{"formula": "Au₂Bi", "sg": "Fd3̄m", "xc": "PBEsol", "clean-limit coherence length [nm]": 2097, "twice the first moment of the Eliashberg function α²F(ω) [meV²]": 21, "defect-free London length λ_L [nm]": 57, "logarithmic average phonon frequency ω_log [meV]": 5.4}
{"formula": "NbON", "sg": "P4/nmm", "xc": "r2SCAN+rVV10", "formation energy from the elements [eV/atom]": -1.82}
{"formula": "Ir2PtNiSi4", "sg": "Pm", "xc": "PBEsol", "near-Fermi-level density of states (DOS, window half-width ≈ 0.2 eV) [states/eV per atom]": 0.228}
{"formula": "ZnInGaSe₄", "sg": "I4̄", "xc": "HSE06 with spin-orbit coupling", "HSE06+SOC band gap [eV]": 1.84, "split-off energy Δ_0 at the valence-band maximum in HSE06 [eV]": 0.431, "VBM spin splitting (HSE06) [meV]": 0.000, "Rashba parameter at the valence band maximum (HSE06) [eV Å]": 0.04, "HSE06 spin splitting at the conduction band minimum [meV]": 0.000, "α_R (CBM, HSE06) [eV Å]": 0.09}
{"formula": "LiSrAs", "sg": "P6̄m2", "xc": "r²SCAN", "atomic volume [Å³ per atom]": 23.9, "measured": "LiSrAs (Pnma): volume = 23.13 Å³/atom (295 K, diffraction)"}
{"formula": "SbBr₃", "sg": "P6₃/mcm", "xc": "r2SCAN+rVV10", "calculated band gap E_g [eV]": 3.02}
{"formula": "cubic perovskite TlCdF₃", "xc": "r²SCAN", "ε_∞": 3.04, "lowest optical phonon frequency ω_opt(Γ) [cm-1]": -45, "frequency of the highest optical mode at the Γ point (LO–TO splitting included) [cm-1]": 465}
{"formula": "YNiSi", "sg": "Pnma", "xc": "r²SCAN", "bandwidth of hyperbolic dispersion [eV]": 0.00, "C* value in CIELAB colour space": 6, "CIE L*": 73, "CIELAB a*": 2, "color coordinate b*": 5, "lowest plasma energy E_p over electric-field directions [eV]": 2.85}
{"formula": "TiNbO₄", "sg": "P4̄2₁m", "xc": "r²SCAN", "remark": "doubtful", "atomic volume [Å³ per atom]": 11.2}
{"formula": "Tl₂PdI₄", "sg": "P4/mmm", "xc": "r2SCAN+rVV10, averaged at 300 K", "mean hole effective mass m_h* [mₑ]": 0.54}
{"formula": "NaSrP", "sg": "P-62m", "xc": "r2SCAN+rVV10", "lowest optical phonon frequency ω_opt(Γ) [cm-1]": 93, "frequency of the highest optical mode at the Γ point (LO–TO splitting included) [cm-1]": 290, "mean polar phonon frequency [cm-1]": 168}
{"formula": "cubic Rb₂SiF₆", "case": "+0.5% [001] uniaxial strain", "xc": "r²SCAN", "ε(0)": 4.7}